Values from experiment

[measured] ZrSe2 (CdI2 type, P-3m1, 3 atoms per cell): unit-cell volume = 77 Å³
[measured] VGaRu2 (Fm-3m, 16 atoms per cell, powder X-ray diffraction): unit-cell volume = 215 Å³
[measured] SiBr3 (C2/m, 16 atoms per cell, 173 K, diffraction): unit-cell volume = 540 Å³
[measured] CsMnBr3 (P63/mmc, 10 atoms per cell, diffraction): unit-cell volume = 328 Å³
[measured] CeGa3Cu (I4mm, 10 atoms per cell, 293 K, diffraction): unit-cell volume = 188 Å³
[measured] Cd3As2 (D5_9, P42/nmc, 40 atoms per cell): unit-cell volume = 1020 Å³
[measured] KMnTe2 (I-4m2, Z = 2, single crystal, single-crystal X-ray diffraction): unit-cell volume = 303 Å³
[measured] Zn2TiO4 (β, cubic spinel, Fd-3m, 56 atoms per cell, prepared at 1500 C): unit-cell volume = 607 Å³
[measured] Cu9Ga4 (D8_3, P-43m, Z = 4): unit-cell volume = 665 Å³
[measured] Sr2SnSe5 (P21212, 64 atoms per cell, 293 K, diffraction): unit-cell volume = 1730 Å³
[measured] Sn2OSO4 (tetragonal, P-421c, 64 atoms per cell, X-ray diffraction): unit-cell volume = 1070 Å³
[measured] LaNiO3 (R-3c, hexagonal axes, 30 atoms per cell, 295 K, synchrotron powder X-ray diffraction): unit-cell volume = 339 Å³
[measured] Th2N2Bi ((Na,Bi)2O2Cl type, I4/mmm, 10 atoms per cell): unit-cell volume = 226 Å³
[measured] Sr (Fm-3m, 4 atoms per cell, 293 K): unit-cell volume = 226 Å³
[measured] Ni (fcc, Fm-3m, 4 atoms per cell): unit-cell volume = 44 Å³
[measured] Hf5Sn3 (D8_8, P63/mcm, 16 atoms per cell): unit-cell volume = 346 Å³